DFT results

[r2SCAN+U] Mn3TeO6 (R-3) (remark: without LO-TO splitting): top zone-centre optical mode = 708 cm⁻¹
[r²SCAN] arsenopyrite-type RhP2 (P21/c): theoretical bandgap energy = 0.45 eV [experimental value: optical gap = 1.0 eV (300 K, direct, approximate)]
[r2SCAN+rVV10] K3Y2PaTe6 (C2/m): theoretical bandgap energy = 0.00 eV
[r²SCAN] VMn3Ge2C2 (P3m1): lattice constant a = 2.980 Å, lattice constant c = 11.78 Å, mass density = 7.058 g cm⁻³, mean nearest-neighbour distance = 2.145 Å
[r²SCAN] MgCo2Si (Fm-3m): DOS near EF (about ±0.2 eV) = 0.432 states/eV per atom, avg. Fermi velocity vF = 2.838 10⁵ m/s
[r2SCAN+SOC] Ba2Cu3P4 (Ibam) (remark: The undoped crystal's own electrons and holes change the coefficient by 10 μV/K or more up to 10²¹ per cm³ at 300 K, up to 10²¹ at 600 K and up to 10²¹ at 900 K, and the second set's often at heavier doping and lower temperature too. Those values, of which some even have their sign reversed, hang on the overlap, and on giving electrons and holes the same relaxation time. r2SCAN can close a real gap. HSE06 gives these bands no gap): σ/τ at zero doping and T = 300 K = 170 ×10¹⁸ per Ω m s, σ/τ at zero doping and T = 600 K = 160 ×10¹⁸ per Ω m s, σ/τ at zero doping and T = 900 K = 160 ×10¹⁸ per Ω m s
[HSE] GaAs, diffusion of interstitial vanadium, 2+ charge state, unpaired electrons: 3: energy barrier for three-dimensional migration = 1.50 eV
[r²SCAN] LiY3Si2O8F2 (C2/c): Pugh's ductility index (B/G) = 1.72, longitudinal speed of sound = 6.90 km/s, transverse speed of sound = 3.95 km/s, average elastic wave velocity vm = 4.39 km/s, Debye temperature θD = 574 K, minimum lattice thermal conductivity = 1.6 W m⁻¹ K⁻¹
[HSE] Al2V2O7 (C2/c): theoretical min. direct gap = 2.58 eV
[r²SCAN] S phase (MgCuAl2): Vzz at the Mg nucleus = 1.49 ×10²¹ V/m², Mg quadrupolar asymmetry parameter ηQ = 0.96, magnitude of the Mg quadrupole coupling constant = 7.15 MHz, maximum magnesium nuclear quadrupole resonance (NQR) frequency = 1.90 MHz, Vzz at the Cu nucleus = -0.89 ×10²¹ V/m², Cu quadrupolar asymmetry parameter ηQ = 0.49
[r²SCAN] ScPt12Sn3 (P4/mmm): avg. Bader vol. (Sc) = 9.1 Å^3, avg. Bader vol. (Pt) = 17.4 Å^3, avg. Bader vol. (Sn) = 13.5 Å^3
[r2SCAN and r2SCAN+rVV10] GaSiPS (P3m1) (remark: signs depend on the cell's orientation): linear electrooptic coefficient r33 (electronic only) = 1.40 pm/V, linear electrooptic coefficient r51 (electronic only) = -0.33 pm/V, linear electrooptic coefficient r22 (electronic only) = -0.47 pm/V, linear electrooptic coefficient r13 (electronic only) = -0.22 pm/V
[r2SCAN+rVV10 with HSE06 band edges] 2D heterostructure Mo0.5W0.5Te2/germanium monohydride: conduction band lineup (top layer measured from the bottom layer) = -0.458 eV
[evGW0 from r2SCAN] BaSiN2 (Cmce): evGW0 direct band gap = 4.93 eV [experimental value: optical gap = 4.1 eV (roughly, at an unstated temperature)]
[rMS-RPBEl] beta-HgS (F-43m): mean atomic volume = 26.8 Å³ per atom [experimental value: volume = 25.05 Å³/atom (diffraction)]
[r²SCAN] BaCaRh2In4 (Amm2): elastic modulus c44 = 25.9 GPa, elastic modulus c55 = 31.3 GPa, elastic modulus c66 = 53.7 GPa